DFT results

[r2SCAN meta-GGA] Mg6Ir (Cmcm): CIELAB lightness = 84, a* = 2, CIELAB b* = 0.00, CIELAB chroma C* = 3
[r2SCAN meta-GGA] CdSbS2Br (C2/m): Cd 4d electron count per atom (filled states) = 10, occupied Cd 4d band center relative to the valence band maximum = -7.75 eV, Sb 5s electron count per atom (filled states) = 1.9, occupied Sb 5s band center relative to the valence band maximum = -7.90 eV, Sb 5p electron count per atom (filled states) = 2.3, S 3p electron count per atom (filled states) = 4.8
[HSE06+D3(BJ)] VSn4Te10 (P-3m1): volume = 28.2 Å³/atom
[DD-RSH-CAM] CaLa2ZrO6 (R3): theoretical band gap = 7.29 eV
[r2SCAN meta-GGA] TaV3C2As2 (P3m1): interband ε2 at 3 eV = 11, interband ε2 at 5 eV = 13
[r2SCAN meta-GGA] MgZr5 (P-62m): minimum Zr–Zr interatomic distance = 3.14 angstrom, nearest-neighbour Mg–Zr distance = 3.16 angstrom
[r2SCAN+U] MnSn(PO4)2 (P2_1/m), at 600 K: a-axis κph within one 100 nm crystallite = 2.1 W/m·K, lattice contribution to the thermal conductivity along b within one grain of size 100 nm = 2.4 W/m·K, phonon thermal conductivity in the c direction inside one 100 nm grain = 1.9 W/m·K
[r2SCAN meta-GGA] Ca3Au3Ge (C2/m): average Bader volume of Ca = 14.6 Å3, average Bader volume of Au = 33.5 Å3, average Bader volume of Ge = 22.9 Å3
[r2SCAN meta-GGA] K2PtC6N6 (P-31m): volume = 21.3 Å³/atom [measured: volume 21.02 Å³/atom (296 K, diffraction)]
[r2SCAN and HSE06] Li3Nb4O12 (P1): max. thickness-shear k² = 55.5 %, largest thin-film piezoelectric coefficient e31,f = 5.32 C/m2, highest piezoelectric harvester figure of merit = 44.2 GPa
[r2SCAN+rVV10] film of Cu(100) (Fm-3m) on Sc2O2S(0001) (P6_3/mmc): shortest nearest-neighbour distance across the interface = 2.02 angstrom, interface dipole barrier = 0.836 eV
[r2SCAN meta-GGA] CsPaN2 (R-3m): theoretical band gap = 1.61 eV